Computed values

- Fm-3m Au(111) on C2/c BiO2(100): r2SCAN+rVV10 (remark: this method failed a lab check: work of separation) work of interfacial separation 0.467 J m-2
- Al<sub>2</sub>MgO<sub>6</sub>Ti in R3: r2SCAN upper bound on the polarization switching barrier 148 meV atom⁻¹, upper bound on the polar well depth 66.5 meV atom⁻¹, upper limit of the intrinsic coercive field 41.2 MV/cm, excess energy of the non-polar reference phase over the polar crystal 148 meV atom⁻¹
- Fddd TiSi2(010) on P63mc CdSe(10-10): r2SCAN+rVV10 with HSE06 band edges (remark: this method failed a lab check: a barrier's change between two metals on one substrate) n-type SBH 0.13 eV, p-type SBH 1.33 eV
- Ag<sub>3</sub>Ca<sub>2</sub>O<sub>6</sub>Ta in C2/m: r2SCAN Ta quadrupolar coupling magnitude 1143 MHz, position of the highest-frequency peak in the tantalum NQR spectrum 245 MHz
- cubic SZn, H interstitial complexed with an Ag substitutional on Zn (H<sub>i</sub>–Ag<sub>Zn</sub>): r2SCAN E<sub>b</sub> ((Ag<sub>Zn</sub>–H<sub>i</sub>) (q = +1) formed from Ag<sub>Zn</sub> (q = 0) + H<sub>i</sub> (q = +1), energy cost of separating the pair) 0.67 eV, E<sub>b</sub> ((Ag<sub>Zn</sub>–H<sub>i</sub>) (q = 0) formed from Ag<sub>Zn</sub> (q = -1) + H<sub>i</sub> (q = +1), energy cost of separating the pair) 1.11 eV, E<sub>b</sub> ((Ag<sub>Zn</sub>–H<sub>i</sub>) (q = -2) formed from Ag<sub>Zn</sub> (q = -1) + H<sub>i</sub> (q = -1), energy cost of separating the pair) -0.46 eV
- CuGaCl4 in P-42c: r2SCAN V/N 24.9 Å3/atom; vs experiment: volume 24.90 Å³/atom (288 K, diffraction)
- H<sub>4</sub>MgSr in Cmc2<sub>1</sub>: r2SCAN rms displacement u<sub>rms</sub> of Sr along [100] at T = 298 K 0.086 Å, √⟨u_b²⟩ of Sr at 298 K 0.137 Å, rms displacement of Sr along c at 298 K 0.115 Å, rms displacement u<sub>rms</sub> of Mg along [100] at T = 298 K 0.099 Å, √⟨u_b²⟩ of Mg at 298 K 0.099 Å, rms displacement of Mg along c at 298 K 0.097 Å
- GaN covered by a-Si<sub>0.9</sub>Zr<sub>0.1</sub>O<sub>2</sub>: r2SCAN with hybrid band edges (remark: a learned potential made the glass) hole injection barrier 2.067 eV
- P<sub>2</sub>Rh<sub>2</sub>Sr in P3<sub>2</sub>21: r2SCAN shifted to the HSE06 gap computed excess of the optical onset over the energy gap 0.17 eV, lowest photon energy with direct absorption coefficient α<sub>dir</sub> ≥ 10 μm⁻¹ 0.69 eV, direct absorption coefficient at 589 nm 71 per μm, ideal solar conversion efficiency of a 0.5 micron thick PV cell without phonon-assisted absorption 10.1 %
- C20H20S2 in P-1: rVV10 (remark: doubtful) reciprocal of the direction-averaged inverse hole effective mass 3.051 mₑ
- Ag<sub>8</sub>ScZn<sub>2</sub> in C2/m: r2SCAN unscreened intraband plasma energy 4.76 eV, smallest eigenvalue of the unscreened plasma frequency tensor 4.31 eV, lowest plasmon energy 8.77 eV, negative of the ratio of the real to the imaginary part of the permittivity at 633 nm 0.81, solar absorptance α<sub>s</sub> (opaque) 28 %, fraction of daylight transmitted by a 10-nm-thick film 22 %
- Rb<sub>2</sub>S<sub>2</sub> in Immm: r2SCAN+rVV10 shifted to the HSE06 gap lowest photon energy with direct absorption coefficient α<sub>dir</sub> ≥ 1 μm⁻¹ 3.03 eV, computed excess of the optical onset over the energy gap 0.27 eV, lowest photon energy with direct absorption coefficient α<sub>dir</sub> ≥ 10 μm⁻¹ 4.67 eV, direct absorption coefficient at 589 nm 0.00 per μm, ideal solar conversion efficiency of a 0.5 micron thick PV cell without phonon-assisted absorption 3.6 %
- Cd(0001)/B-terminated rhombohedral MoB2-type MoB<sub>2</sub>(0001): r2SCAN+rVV10 work of separation (WoS) 1.49 J m-2, adhesion energy W<sub>ad</sub> (capped at twice the metal's surface energy) 0.92 J m-2, contact angle θ 0 °, film–substrate separation 2.48 Å
- B<sub>2</sub>Fe<sub>5</sub>Zn<sub>2</sub> in Cmce: r2SCAN smallest boron–boron separation d<sub>min</sub> 1.79 Å, minimum iron–boron bond distance d<sub>min</sub> 2.11 Å, minimum iron–zinc bond distance d<sub>min</sub> 2.52 Å
- CuF<sub>6</sub>MgZn(001) in P4<sub>2</sub>nm, top layer CuF<sub>2</sub>, then MgF<sub>2</sub>, from the bulk band edges: r2SCAN surface ionisation energy 5.94 eV
- Au<sub>4</sub>Li<sub>3</sub>Ni<sub>2</sub> in C2/m: PET-OMat-S (machine-learned potential) heat of formation -0.29 eV/atom
- AlAuO<sub>8</sub>Se<sub>2</sub> in C2/m: PBEsol lowest Γ-point phonon frequency excluding acoustic modes (imaginary reported as negative) -81.73 1/cm, direction-averaged optical dielectric constant 3.317, static refractive index n(0) averaged over directions 1.821
- NaTl2Cu2F6 in C2/m: r2SCAN minimum copper–fluorine bond distance d<sub>min</sub> 1.85 Å, minimum sodium–fluorine bond distance d<sub>min</sub> 2.24 Å, minimum thallium–fluorine bond distance d<sub>min</sub> 2.71 Å
- AgO<sub>6</sub>Ra<sub>2</sub>Re in Fm-3m: PET-MAD-S 1.6 (machine-learned potential) shear modulus (VRH average) 29.90 GPa, Young's modulus (Voigt–Reuss–Hill average) 79.73 GPa, elastic tensor component C<sub>11</sub> 129.3 GPa, elastic tensor component C<sub>12</sub> 54.80 GPa, elastic tensor component C<sub>44</sub> 25.79 GPa, Hill-averaged Poisson ratio 0.333
- AsGa<sub>3</sub>Te<sub>3</sub> in Pmn2<sub>1</sub>: r2SCAN+rVV10 elastic modulus c<sub>11</sub> 94.0 GPa, elastic modulus c<sub>12</sub> 10.3 GPa, elastic modulus c<sub>13</sub> 27.1 GPa, elastic modulus c<sub>22</sub> 78.3 GPa, elastic modulus c<sub>23</sub> 27.5 GPa, elastic modulus c<sub>33</sub> 64.3 GPa
- amorphous zirconium yttrium oxide (Zr<sub>0.77</sub>Y<sub>0.23</sub>O<sub>1.885</sub>): r2SCAN+rVV10 (remark: a learned potential made the glass; this method failed its lab check; its conductivities tend to be low) Allen-Feldman thermal conductivity at 600 K 1.14 W/mK
- Al<sub>2</sub>La<sub>4</sub>O<sub>9</sub> in P2<sub>1</sub>/c, at 600 K: r2SCAN a-axis lattice thermal conductivity of a single 100 nm grain 1.4 W/mK, phonon thermal conductivity in the b direction inside one 100 nm grain 1.2 W/mK, intragrain lattice thermal conductivity along c for a grain size of 100 nm 1.2 W/mK
- LuO<sub>6</sub>Y<sub>3</sub> in C2, antisite Lu on the Y sublattice (Lu<sub>Y</sub>), site 4c at 0.22 0.53 0.47, in the growth that favours it most: r2SCAN with HSE06 band edges (remark: further charges may be stable) defect formation energy at the valence band maximum (q = 0) 0.08 eV
- Mn4AgC2As in P-6m2: HISS (remark: doubtful) density of states within about 0.2 eV of the Fermi energy 0.332 states/eV per atom